When stishovite (silicon dioxide) (-1% uniaxial strain along [100]) is calculated with PBEsol, the isotropic aggregate V_P is 11.75 km/s, the shear sound speed (polycrystalline) is 7.112 km/s and the Debye temperature derived from elastic moduli is 1181 K. In the lab, SiO2 (P42/mnm) shows a transverse speed of sound of 7.17 km/s (at room temperature, by ultrasonic measurement, on a sintered polycrystal). In the lab, unstrained SiO2 (stishovite, P42/mnm) shows a longitudinal speed of sound of 11.7 km/s (298 K, isotropic average from elastic moduli) and a Debye temperature of 1217 K (298 K, from elastic constants, from room-temperature elastic moduli). When LiC (Immm) (+0.8% biaxial strain in the (001) plane) is calculated with PBEsol, the isotropic aggregate V_P is 7.701 km/s, the shear sound speed (polycrystalline) is 4.632 km/s and the Debye temperature derived from elastic moduli is 675.0 K. When antifluorite lithium telluride is calculated with LDA, the isotropic aggregate V_P is 3.931 km/s, the shear sound speed (polycrystalline) is 2.342 km/s and the Debye temperature derived from elastic moduli is 277.3 K. When NiRuAl2 (Fm-3m) is calculated with PBEsol, the isotropic aggregate V_P is 6.699 km/s, the shear sound speed (polycrystalline) is 3.607 km/s and the Debye temperature derived from elastic moduli is 517.2 K. We ran PET-OMAD-S (machine-learned potential) on rock salt titanium mononitride and found that its isotropic aggregate V_P is 9.546 km/s, its shear sound speed (polycrystalline) is 5.481 km/s and its Debye temperature derived from elastic moduli is 862.5 K. In experiments on it, the longitudinal speed of sound is 9.4 km/s (Brillouin scattering), the transverse speed of sound is 5.72 km/s (Brillouin scattering) and the Debye temperature is 636 K (B1, calorimetric, computed per mole of metal atoms, not per mole of all atoms, low-temperature specific heat). We ran PBEsol on ZrTiN2 (P4/mmm) and found that its isotropic aggregate V_P is 8.848 km/s, its shear sound speed (polycrystalline) is 5.168 km/s and its Debye temperature derived from elastic moduli is 774.2 K.